Simulation summary

PBEsol+DMFT predicts that O5OsPRu in C2/c (remark: doubtful: the k-mesh, or the interpolation on it, may be too coarse) has a γ of 2.152 mJ/(mol K²).

PBEsol+DMFT gives GaRh in P213 (-2% biaxial strain in the (001) plane) a γ of 0.840 mJ/(mol K²).

PBEsol+DMFT predicts that IrNi2Zn3Zr3 in P-62m has a γ of 15.489 mJ/(mol K²).

PBEsol+DMFT predicts that Fe4Ga3Si in Im-3m has a γ of 46.656 mJ/(mol K²).

PBEsol+DMFT predicts that AuCoIn in Imma has a γ of 21.711 mJ/(mol K²).

PBEsol+DMFT gives AsLaNi in P63/mmc (on the lattice of LaNiSb) a γ of 3.063 mJ/(mol K²).

PBEsol+DMFT predicts that Fe2NiW in P4/mmm has a γ of 15.980 mJ/(mol K²).

PBEsol+DMFT gives CoTi2 in I4/mmm (-1.2% uniaxial strain along [110]) a γ of 8.472 mJ/(mol K²). In the lab, CoTi2 (Fd-3m) shows a Sommerfeld coefficient of 5.85 mJ/(mol K²) (by heat capacity, on a single crystal).